DFT results

When Cu<sub>3</sub>In in P6<sub>3</sub>/mmc, No. 194 is calculated with DFT-r2SCAN, the bulk modulus K is 124 GPa.
When a Br-on-Cl substitution (BrCl) in Tl<sub>2</sub>InTiCl<sub>6</sub> in R-3, No. 148 (1/18 substitution) is calculated with DFT-PBEsol, the density of states within about 0.4 eV of the Fermi energy is 0.408 states/eV per atom, the spin polarisation near the Fermi level is 95.39 %, the total spin magnetic moment of the cell is 3 μB and the largest atomic spin magnetic moment is 0.845 μB.
We ran DFT-r2SCAN on Al5BN6 in P31m (+3% uniaxial strain along [0001]) and found that its lowest optical phonon frequency at Γ (imaginary shown as negative) is 260.4 cm-1, its Tr(κ<sub>L</sub>)/3 at 300 K is 109.7 W m⁻¹ K⁻¹, its κ<sub>ph</sub>(300 K) perpendicular to the c axis is 110.7 W m⁻¹ K⁻¹, its lattice thermal conductivity κ<sub>L</sub> along c at 300 K is 107.7 W m⁻¹ K⁻¹ and its Tr(κ<sub>L</sub>)/3 at 300 K with zero isotopic mass variance is 110.3 W m⁻¹ K⁻¹.
We ran r²SCAN+U on LiFeV(PO<sub>4</sub>)<sub>2</sub>(OH)<sub>2</sub> in P1, No. 1 and found that its antiferromagnetic transition temperature is 37 K, its magnetic transition temperature from mean-field theory (MFT) is 75 K, its T<sub>CW</sub> is -50 K, its bandwidth of the spin-wave dispersion is 34 meV, its maximum magnon velocity v<sub>max</sub> is 4.2 km s⁻¹ and its minimum spin-wave velocity is 1.1 km s⁻¹.
We ran evGW0@r²SCAN on cubic PbHfO3 in Pm-3m and found that its calculated VBM–CBM gap is 2.96 eV. In experiments on PbHfO3 (perovskite, Pbam), the band gap is 3.4 eV (optical measurement).
When FeTi2BiO6 in I4mm is calculated with DFT-PBEsol, the density of states within about 0.2 eV of the Fermi energy is 0.548 states/eV per atom, the spin polarisation near the Fermi level is -56.70 % and the largest atomic spin magnetic moment is 3.335 μB.
We ran DFT-r2SCAN on MgSn<sub>2</sub>F<sub>6</sub> in P2<sub>1</sub>/c, No. 14 and found that its hull distance is 27 meV/atom, its E<sub>coh</sub> per atom is 4.36 eV/atom, its mass density is 3.73 g/cm^3 and its formation energy per atom including spin-orbit coupling is -2.849 eV/atom.
We ran r²SCAN+rVV10 on ZnInGaTe<sub>4</sub> in I-4, No. 82 and found that its Pugh's ductility index (B/G) is 1.76, its longitudinal acoustic velocity is 3.24 km s⁻¹, its shear wave velocity is 1.84 km s⁻¹, its Debye sound velocity v<sub>D</sub> is 2.05 km s⁻¹, its Debye temperature is 192 K and its κ<sub>min</sub> is 0.38 W m⁻¹ K⁻¹.
When ruthenium tetroxide (RuO<sub>4</sub>) in C2/c, No. 15 (-2% isotropic strain within the (100) plane) is calculated with rev-vdW-DF2, the volume is 14.9 A^3/atom.
When the 2D heterostructure BN/PbI<sub>2</sub> is calculated with r²SCAN+rVV10, the adhesion energy is 11.4 meV/Å^2, the interface spacing is 3.57 Å and the interface dipole energy is -0.0887 eV.
We ran DFT-r2SCAN on iron palladium (FePd) in Pmma, No. 51 and found that its bulk modulus K is 173 GPa.
We ran DFT-r2SCAN on Cr<sub>2</sub>Ni<sub>9</sub>Sb in P4/mmm, No. 123 and found that its Fermi-level density of states g(E<sub>F</sub>) in the presence of SOC is 0.86 per eV per atom.
We ran DD-RSH-CAM with spin-orbit coupling on ordered Mg<sub>0.5</sub>Hg<sub>0.5</sub>O in R-3m, No. 166 and found that its calculated smallest vertical gap relative to the band gap E<sub>g</sub>, both from DD-RSH-CAM is 0.51 eV.
When LiMgAlF<sub>6</sub> in P321, No. 150 is calculated with DFT-r2SCAN, the electronic part of the relative permittivity (ε<sub>el</sub>) is 1.97, the ε<sub>ion</sub> is 3.68, the refractive index n is 1.40, the linear birefringence is 0.007, the sub-gap reflectivity R is 0.028 and the electronic polarizability volume is 5.21 Å³ per formula unit.
We ran DFT-r2SCAN on Ho<sub>3</sub>Ni<sub>6</sub>Ga<sub>2</sub> in Im-3m, No. 229 and found that its optical reflectivity R at 450 nm is 52 %, its optical reflectivity R at 550 nm is 66 %, its optical reflectivity R at 633 nm is 70 % and its optical reflectivity R at 650 nm is 70 %.
When HgSiPH in P3m1 is calculated with r²SCAN+rVV10, the electron band mass is 0.23 m_0.
When C<sub>10</sub>H<sub>4</sub>Cl<sub>5</sub>NO<sub>2</sub>S in P-1, No. 2 is calculated with r²SCAN+rVV10, the volume is 14.8 A^3/atom. Experiment gives it a volume of 15.86 Å³/atom (294 K, diffraction).
When Ca2MnAs2 in Cmc21 is calculated with DFT-r2SCAN, the mean net atomic charge of Ca from Bader analysis is 1.43 e, the mean net atomic charge of Mn from Bader analysis is 0.73 e and the mean net atomic charge of As from Bader analysis is -1.79 e.
When Co<sub>5</sub>In in Cmmm, No. 65 is calculated with DFT-r2SCAN, the mean net atomic charge of Co from Bader analysis is -0.05 e and the mean net atomic charge of In from Bader analysis is 0.24 e.
We ran DFT-r2SCAN on CaAu<sub>2</sub>GaAl in P4/nmm, No. 129 and found that its interband imaginary permittivity ε″ at 0.5 eV is 90, its interband imaginary permittivity ε″ at 0.75 eV is 70, its interband imaginary permittivity ε″ at 1 eV is 48, its interband imaginary permittivity ε″ at 1.25 eV is 30, its interband imaginary permittivity ε″ at 1.5 eV is 22 and its interband imaginary permittivity ε″ at 2 eV is 14.
When a S-on-Se antisite defect (SSe) in Bi<sub>2</sub>Se<sub>2</sub>S in Pnma, No. 62 (growth environment most conducive to this defect, lattice site 4c (0.22, 0.25, 0.3)) is calculated with r²SCAN+rVV10 with HSE06 band edges (remark: further charges may be stable), the formation energy with the Fermi level at midgap is 0.03 eV.
We ran r²SCAN with HSE06 band edges on a H interstitial defect (H<sub>i</sub>) in LaCuTeS in P2<sub>1</sub>/c, No. 14 and found that its number of unpaired electrons in the +1 charge state is 0.00, its number of unpaired electrons in the 0 charge state is 1 and its number of unpaired electrons in the -1 charge state is 0.00.
When tetragonal HfO<sub>2</sub> (001) covered by HfN (100) is calculated with r²SCAN+rVV10 (remark: this method failed a lab check: work of separation), the work of interfacial separation is 1.92 J/m^2.
We ran TM on Ge2W in I4/mmm (remark: doubtful: the cell isn't fully relaxed) and found that its density of states within about 0.2 eV of the Fermi energy is 0.258 states/eV per atom and its mean Fermi speed is 4.649 10⁵ m/s.
When TbPo in Fm-3m, No. 225 is calculated with r²SCAN+rVV10, the interband imaginary permittivity ε″ at 0.5 eV is 9.4, the interband imaginary permittivity ε″ at 0.75 eV is 5.2, the interband imaginary permittivity ε″ at 1 eV is 4.3, the interband imaginary permittivity ε″ at 1.25 eV is 3.7, the interband imaginary permittivity ε″ at 1.5 eV is 3.6 and the interband imaginary permittivity ε″ at 2 eV is 3.4.
When SrAuAl<sub>4</sub>Ge<sub>2</sub>(10-11) surface in R-3m, No. 166 (outermost layer a half layer of Sr, subsurface Al) is calculated with DFT-r2SCAN, the scalar surface stress ½ Tr f (positive if tensile) is 0.6 N/m.
We ran Boltzmann equation in PET-OMat, on a structure that the potential relaxed and DFT didn't on CrTaO4 in P2/m (temperature: 300) (remark: without scattering by spins) and found that its lattice thermal conductivity κ<sub>b</sub> at 300 K from BTE calculations with an ML potential is 33.01 W m⁻¹ K⁻¹ and its κ<sub>L</sub> along c at 300 K (MLIP-BTE) is 8.77 W m⁻¹ K⁻¹.
We ran r²SCAN+rVV10 on HgCd<sub>2</sub>Te<sub>3</sub> in Cc, No. 9 and found that its elastic stiffness C11 is 64.9 GPa, its elastic stiffness C12 is 33.7 GPa, its elastic stiffness C13 is 29.8 GPa, its elastic stiffness C22 is 64.9 GPa, its elastic stiffness C23 is 29.9 GPa and its elastic stiffness C33 is 69.1 GPa.
When electrons in Ag2HgSiO4 in Fmm2 is calculated with r²SCAN + spin-orbit coupling (remark: The undoped crystal's own electrons and holes change the coefficient by 10 μV/K or more up to 10¹⁹ per cm³ at 300 K, up to 10¹⁹ at 600 K and up to 10²⁰ at 900 K, and the second set's often at heavier doping and lower temperature too. Those values hang on the gap, and on giving electrons and holes the same relaxation time. r2SCAN usually makes a gap too narrow. HSE06 gives these bands a gap of 1.09 eV), the highest power factor normalised by the relaxation time at 300 K with a Seebeck coefficient of magnitude no less than 100 microvolts per K is 2.1 ×10¹⁰ W/(m K² s).
We ran r²SCAN + spin-orbit coupling on hole carriers in BaIn<sub>2</sub>O<sub>4</sub> in P2<sub>1</sub>/c, No. 14 and found that its thermopower at 900 K for a doping level of 1e+18 cm⁻³ is 720 uV/K, its thermopower at 900 K for a doping level of 1e+19 cm⁻³ is 522 uV/K, its thermopower at 900 K for a doping level of 1e+20 cm⁻³ is 323 uV/K and its thermopower at 900 K for a doping level of 1e+21 cm⁻³ is 121 uV/K.
When RbMgSb in P4/nmm (at 0.5 GPa) is calculated with DFT-PBEsol (remark: without LO-TO splitting), the highest Γ-point phonon frequency is 262 cm-1.
We ran DFT-r2SCAN on ordered Ba<sub>0.5</sub>Sr<sub>0.5</sub>VO<sub>3</sub> in P6<sub>3</sub>/mmc, No. 194 and found that its min. optical phonon freq. (Γ point) is -39 cm-1 and its ω<sub>max</sub>(Γ) without LO-TO splitting is 636 cm-1.